DFT results

Q: What does r²SCAN give for ZrIrSi (Pnma)?
A: The bulk modulus B0 is 216 GPa.

Task: estimate the GGA-PBEsol result for Ni3CdN (Pm-3m).
Answer: bulk modulus B0 212 GPa

Task: estimate the GGA-PBE result for LiAuS (P42/ncm).
Answer: bulk modulus B0 39 GPa

Task: estimate the r²SCAN result for GdRh3Si2 (P6/mmm).
Answer: bulk modulus B0 188 GPa

Task: estimate the PET-OMAD-S (machine-learned potential) result for cubic Na₃Sb.
Answer: bulk modulus B0 22 GPa

When KF (cubic, Fm-3m) at ambient pressure is measured, the bulk modulus is 31.8 GPa (single crystal, 295 K, derived from single-crystal elastic constants).
Q: What does PET-OMAD-S (machine-learned potential) give for rock-salt KF (at 10 GPa)?
A: The bulk modulus B0 is 76 GPa.

Task: estimate the r²SCAN result for Nb₄ErC₅ (I4/m).
Answer: bulk modulus B0 273 GPa

Q: What does GGA-PBEsol give for Cu₂AgRu (I4̄m2)?
A: The bulk modulus B0 is 180 GPa.

Q: What does GGA-PBE give for BeNiB₂ (Amm2)?
A: The bulk modulus B0 is 194 GPa.

Q: What does MACE-MPA-0 (machine-learned potential) give for Zr₂HfN₃ (P2₁/m)?
A: The bulk modulus B0 is 257 GPa.

Q: What does PET-OMAD-S (machine-learned potential) give for CuZnY₂ (Fm3̄m)?
A: The bulk modulus B0 is 67 GPa.

In experiments on unstrained ZnS (P63mc), the bulk modulus is 80 GPa (energy-dispersive x-ray diffraction in a diamond anvil cell).
Task: estimate the GGA-PBEsol result for hexagonal ZnS (+0.8% uniaxial strain along [0001]).
Answer: bulk modulus B0 78 GPa

Q: What does PET-OMat-S (machine-learned potential) give for Ni₅Co₆Cu (P3m1)?
A: The bulk modulus B0 is 171 GPa.

Q: What does GGA-PBE give for Mg₇Tb (R3̄m) (no spin)?
A: The bulk modulus B0 is 36 GPa.

Task: estimate the GGA-PBEsol result for OsRe₃ (Pm3̄n).
Answer: bulk modulus B0 389 GPa

Experimentally, BaS (Fm-3m) has a bulk modulus of 55.1 GPa (powder, isothermal, pressure derivative assumed 5.5, static compression).
Q: What does GGA-PBE give for rock-salt BaS (Fm-3m)?
A: The bulk modulus B0 is 42 GPa.

When RbH (Fm-3m) is measured, the bulk modulus is 10 GPa (powder, high-pressure X-ray diffraction).
Task: estimate the DFT-LDA result for NaCl-type RbH.
Answer: bulk modulus B0 15 GPa

Task: estimate the MACE-MPA-0 (machine-learned potential) result for ordered IrGe₀.₁₂₅Si₀.₈₇₅ (R3).
Answer: bulk modulus B0 277 GPa

Q: What does r²SCAN give for ScLuAs₂ (P4̄m2)?
A: The bulk modulus B0 is 58 GPa.

Q: What does r²SCAN give for NiScAs (Pnma)?
A: The bulk modulus B0 is 138 GPa.

Task: estimate the GGA-PBEsol result for TiTaN2 (P-6m2).
Answer: bulk modulus B0 324 GPa

Task: estimate the PET-OMAD-S (machine-learned potential) result for NiRuHfSi₂ (I4̄m2).
Answer: bulk modulus B0 190 GPa

Task: estimate the GGA-PBEsol result for ordered Sc₀.₇₅Al₀.₂₅N (Pm3̄m).
Answer: bulk modulus B0 218 GPa

Task: estimate the r²SCAN result for ordered Hf₀.₅Zr₀.₅OF₂ (C2) (no spin).
Answer: bulk modulus B0 102 GPa